We ran r²SCAN on (SiO2)0.5(TiO2)0.5 glass (remark: a learned potential made the glass) and found that its static dielectric constant ε0 is 9.041.

When (Ga2O3)0.195(SnO2)0.376(In2O3)0.148(ZnO)0.282 glass is calculated with r²SCAN+rVV10 (remark: a learned potential made the glass), the high-frequency dielectric constant ε∞ is 4.12 and the static dielectric constant ε0 is 13.3.

When MnPS3 [C2/m] is calculated with r²SCAN+rVV10, the vibrational contribution to the free energy at 50 K is 48 meV atom⁻¹, the vibrational contribution to the free energy at 100 K is 45 meV atom⁻¹, the vibrational contribution to the free energy at 200 K is 31 meV atom⁻¹, the vibrational contribution to the free energy at 600 K is -102 meV atom⁻¹ and the vibrational contribution to the free energy at 1000 K is -305 meV atom⁻¹.

We ran r²SCAN with spin–orbit coupling on kyawthuite (BiSbO4) and found that its r2SCAN-calculated gap including spin-orbit effects is 2.74 eV.

We ran HSE06 with spin–orbit coupling on In0.125Al0.875As0.875P0.125/InP on InP(001) and found that its barrier height for electrons going from the first layer to the second layer is -0.344 eV, its barrier height for holes going from the first layer to the second layer is 0.107 eV, its calculated energy gap of the first layer is 1.620 eV and its calculated energy gap of the second layer is 1.384 eV.

We ran PBEsol with spin–orbit coupling on CaPtSi3 [I4mm] and found that its critical temperature Tc (Coulomb pseudopotential μ* = 0.10) is 1.3 K and its critical temperature Tc (Coulomb pseudopotential μ* = 0.16) is 0.26 K.

We ran r²SCAN on FeCoGa2 [P4/mmm] and found that its real part of the relative permittivity at 633 nm is -0.73 and its imaginary part of the dielectric constant at a wavelength of 633 nm is 14.

When Na2SrMnV2O8 [P2_1/c] is calculated with HSE06, the calculated bandgap is 3.35 eV.

When CsTe2O6 [Fd-3m] is calculated with r²SCAN, the ωp is 1.45 eV, the RMS Fermi velocity is 6.24 ×10⁵ m/s and the figure of merit ρ0λ is 155 ×10⁻¹⁶ Ω m².

When RhPSe [P2_13] is calculated with r²SCAN, the electron effective mass mn* (density of states) is 8.1 mₑ, the Nc at 300 K is 5.8e+20 cm⁻³, the gap to the next-higher conduction band is 0.00 eV, the effective mass of holes is 0.41 mₑ, the density-of-states mass md* for holes is 2.2 mₑ and the valence band effective density of states Nv at 300 K is 8.5e+19 cm⁻³.

We ran PET-OMat-S (machine-learned potential) on chalcostibite CuSbS2 (uniaxial [100] strain of +3.6%) and found that its lowest zone-center optical phonon frequency (negative if imaginary) is 36.14 cm⁻¹.

Measurements on In2Te5 (C2/c) find a thermal conductivity of 0.411 W/(m K) (along c, 300 K, less the electrons' part, PPMS two-probe thermal transport). We ran r²SCAN+rVV10 on In2Te5(I) [Cc] (temp. 300 K) and found that its phonon thermal conductivity is 1.4 W/(m K), its isotopically pure lattice thermal conductivity is 1.4 W/(m K), its lattice thermal conductivity at a grain size of 100 nm is 1.1 W/(m K), its lattice heat diffusivity is 1.2 mm²/s, its volumetric heat capacity at constant volume is 1.15 MJ/(m³ K) and its anharmonic linewidth/frequency (heat-capacity-weighted, %) is 2.0.

We ran r²SCAN on La2GeWO8 [I-4] and found that its wavenumber of the most intense infrared band is 782 cm⁻¹, its band strength A of the most intense IR absorption is 2909 km/mol, its ΣI_IR is 10343 km/mol and its highest LO frequency of the IR-active modes is 876 cm⁻¹.

When Sr2MnRh4Sn3 [P-4m2] is calculated with r²SCAN (remark: metallic, and in good metals electrons carry most of the heat), the B/G ratio is 3.04, the longitudinal sound velocity vL is 4.30 km/s, the shear sound velocity is 2.05 km/s, the mean sound velocity vm is 2.31 km/s, the ΘD is 247 K and the amorphous limit of the lattice thermal conductivity is 0.60 W/(m K).

We ran PBEsol+DMFT on D019 WCo3 [P6_3/mmc] ((0001) plane strained biaxially by +2.4%, remaining dimensions unchanged) and found that its largest screened d-shell local moment in the paramagnetic phase is 0.235 μ_B, its highest instantaneous on-site magnetic moment of the d electrons is 1.473 μ_B and its quasiparticle mass enhancement is 1.532.

When Au3Al [P-6m2] is calculated with r²SCAN, the a is 3.040 Å, the c is 8.562 Å, the mass density is 14.97 g/cm3 and the mean nearest-neighbour distance is 2.691 Å.